First-principles data

Calculations on Cd2Sn2SbAs3 in C2 (at 300 K) with r²SCAN+rVV10 yield a median mean free path of heat-carrying phonons of 190 nm, a median heat-carrier speed of 2.0 km/s and a median lifetime of heat-carrying phonons of 78 ps.
With PBEsol, we obtain for Pt₂AsTe in P-6m2 (remark: without LO-TO splitting) a highest optical phonon frequency at Γ of 172 1/cm.
Calculations on Sb substituting for Te in NaCsTe in P4/nmm (optimal growth conditions for forming the defect) with r²SCAN+rVV10 with HSE06 band edges yield an E_f(q = +2, E_F = E_VBM) of 0.36 eV, an E_f(q = +1, E_F = E_VBM) of 0.19 eV, an E_f(q = 0, E_F = E_VBM) of 0.66 eV and an E_f(q = -1, E_F = E_VBM) of 2.12 eV.
Calculations on Ir₃Mn in P6₃/mmc with HSEsol (remark: not the ground state) yield a volume of 13.7 Å³/atom.
With r2SCAN, we obtain for ZnAg₂Hf₂F₁₄ in C2/m (2.5 GPa) an average electron effective mass of 1.67 mₑ.
Calculations on the (100) surface of Berthollet's salt in Pnma (outermost layer O, subsurface Cl, from the bulk band edges) with r2SCAN yield a surface ionization potential of 6.81 eV.
Calculations on Hg substituting for Au in AgAuRhY in Pmmm (substitution level 1/8) with PBEsol+DMFT yield a maximum dynamically screened moment of a d shell in the paramagnetic state of 0.037 Bohr magnetons and a largest instantaneous d-shell magnetic moment of 1.141 Bohr magnetons.
With r²SCAN+SOC, we obtain for a neutral Sr-site vacancy (site 2 of 2) in Sr₂Ag₂PBi in P3m1 (24-atom supercell) a DOS near E_F (about ±0.4 eV) of 0.242 states/eV per atom.
With HSE06, we obtain for the C-As pair (C_O–As_Si) in alpha-quartz silicon dioxide in P3₂21 (remark: As_Si–C_O(+4) may not be converged; As_Si–C_O can rearrange into a lower defect; the host may rearrange around As_Si–C_O(+4)) a metastable (4+/3+) transition level above the valence band of 0.73 eV and a metastable (4+/3+) transition level below the conduction band of 7.05 eV.
With r²SCAN shifted to the HSE06 gap, we obtain for ScAgS₂ in R-3m a long-wavelength refractive index of 2.68, a high-frequency dielectric constant ε_∞ of 7.17, a n at 589 nm of 2.89, a birefringence in the long-wavelength limit of 0.074, a refractive-index anisotropy at 589 nm of 0.119 and a direct-transition absorption onset at α = 1 × 10⁴ cm⁻¹ of 3.00 eV.
With r²SCAN+U, we obtain for RaMnAs₂O₈ in C2/m an EFG V_zz (Ra) of -29.8 ×10²¹ V/m², an asymmetry parameter of the electric field gradient at Ra of 0.34, an EFG V_zz (Mn) of -2.08 ×10²¹ V/m², an asymmetry parameter of the electric field gradient at Mn of 0.47, a Mn quadrupolar coupling magnitude of 16.6 MHz and a highest zero-field quadrupole resonance frequency of the Mn nuclei of 4.79 MHz.
Calculations on ErZn2 in Imma with r²SCAN, from the optical spectrum yield a ħω_p (Drude) of 4.39 eV.
With r²SCAN+rVV10, we obtain for PdSeICl in P-1 a Pd 4d PDOS per atom integrated over occupied states of 8.9, a Pd 4d-band center vs. VBM (occupied states) of -2.58 eV, a Se 4p PDOS per atom integrated over occupied states of 4.0, a Se 4p-band center vs. VBM (occupied states) of -4.06 eV, an I 5p PDOS per atom integrated over occupied states of 5.0 and an I 5p-band center vs. VBM (occupied states) of -2.07 eV.
With r²SCAN+rVV10 with HSE06 band edges, we obtain for a P-6m2 TaN (10-10) contact on Fdd2 PtF₄ (100) (remark: this method failed a lab check: a barrier's change between two metals on one substrate) an n-type Schottky barrier of 1.08 eV and a p-type Schottky barrier of 2.22 eV.
Calculations on AlLaSr₂O₅ in P2₁/c with an estimate of Ce³⁺'s light (r²SCAN+U ΔSCF and a learned potential's force constants) yield a Ce(III) luminescence Stokes shift (est.) of 0.30 eV and an estimated FWHM of each of the two Ce³⁺ emission bands at 300 K of 221 meV.
Calculations on a neutral Co vacancy in BaCoO2 in P3121 (36-atom cell) with vdW-DF2 yield a total spin moment m_s of the cell of 26 Bohr magnetons and a maximum local spin moment of 2.538 Bohr magnetons.
With r2SCAN, we obtain for Rh₉MoTi₂ in P4/mmm an a-axis lattice constant of 3.822 Å and a c-axis lattice parameter of 11.48 Å.
With HSE06, we obtain for Mg on Ta's site in amorphous Ta2O5 (mean over sites) (remark: this method failed its lab check; a learned potential made the glass) a (-/2-) double acceptor level above the valence band of 2.46 eV, a (-/2-) double acceptor level below the conduction band of 2.42 eV, a (2-/3-) triple acceptor level above the valence band of 1.60 eV, a (2-/3-) triple acceptor level below the conduction band of 3.28 eV, a (-/3-) transition level above the valence band of 2.03 eV and a (-/3-) transition level below the conduction band of 2.85 eV.
With r2SCAN, we obtain for InZn₂Zr₆ in Immm a net magnetic moment μ of 0.00 μB per atom.
Calculations on a neutral F-site vacancy in Al₂Ba₃F₁₂ in Pnnm (at (0.04, 0.86, 0), Wyckoff 4g, in the F-rich regime) with r2SCAN yield an unrelaxed defect formation energy of 6.73 eV and a change in net magnetic moment of 1 Bohr magnetons.
With r²SCAN + SOC, we obtain for PdMnTl₂Br₆ in C2/m a magnetocrystalline anisotropy constant of 0.040 MJ/m³ and a MCA energy of 0.071 meV per magnetic atom.
With r2SCAN, we obtain for NaAuH2 in R-3m (remark: doubtful) a harmonic average of the effective mass of holes over crystal directions of 0.522 mₑ.
With r²SCAN+rVV10, we obtain for F-43m CuI(100) on I-42d MgGeAs2(001) a minimum distance across the interface of 2.30 Å.
Calculations on S substituting for Bi (4-fold site) in IrBi3O7 in Cmcm (1 in 12) with HSE06 (remark: doubtful: the cell's symmetry or starting geometry may have kept it from a lower structure) yield a DOS near E_F (about ±0.4 eV) of 0.273 states/eV per atom.
Calculations on B₂NP in Pmn2₁ with r2SCAN yield a minimum optical phonon frequency ω_min at the Γ point (imaginary modes negative) of 234.5 1/cm, a directionally averaged lattice thermal conductivity κ_L at 300 K of 48.24 W m⁻¹ K⁻¹ and a mean phonon thermal conductivity κ_ph at 300 K, excluding phonon-isotope scattering of 50.57 W m⁻¹ K⁻¹.
With r²SCAN+rVV10, we obtain for SrGeSe₂ in Pmn2₁ a mean atoms-in-molecules (AIM) basin volume for Sr of 19.0 Å3, a mean atoms-in-molecules (AIM) basin volume for Ge of 21.3 Å3 and a mean atoms-in-molecules (AIM) basin volume for Se of 34.5 Å3.
With r²SCAN + SOC, we obtain for holes in In2Se2S in I41md a highest power factor normalised by the relaxation time at 300 K with a Seebeck coefficient of magnitude no less than 100 microvolts per K of 15 ×10¹⁰ W/(m K² s).
Calculations on the In₀.₈₇₅Ga₀.₁₂₅As/AlAs₀.₆₈₇₅Sb₀.₃₁₂₅ heterojunction (substrate: In₀.₃₇₅Al₀.₆₂₅As(110)) with HSE06 + SOC yield a conduction band offset ΔE_c (positive if lower in In₀.₈₇₅Ga₀.₁₂₅As) of 0.854 eV, a valence band offset ΔE_v (positive if lower in AlAs₀.₆₈₇₅Sb₀.₃₁₂₅) of 0.332 eV, a computed band gap E_g of In₀.₈₇₅Ga₀.₁₂₅As of 0.418 eV and a computed band gap E_g of AlAs₀.₆₈₇₅Sb₀.₃₁₂₅ of 1.60 eV.
With r2SCAN, we obtain for CuWO3F2 in P21/m an average Bader charge of Cu of 1.40 e, an average Bader charge of W of 3.18 e, an average Bader charge of O of -1.04 e and an average Bader charge of F of -0.73 e.
Calculations on AlSiO₃ in P-31m with AM05 yield an average electron effective mass of 1.07 mₑ.
Calculations on Bi substituting for Ti in ilmenite nickel titanium oxide (with 7.14% bismuth) with PBEsol (remark: not the ground state) yield an a-axis lattice constant of 5.042 Å, a c-axis lattice parameter of 13.57 Å, an average bond length at the dopant site (6 nearest neighbors) of 2.249 Å and a ΔV_atom/V_atom of 1.675 %.
With r²SCAN+U, we obtain for V₂GaO₄ in Cm a net magnetic moment μ of 0.00 μB per atom.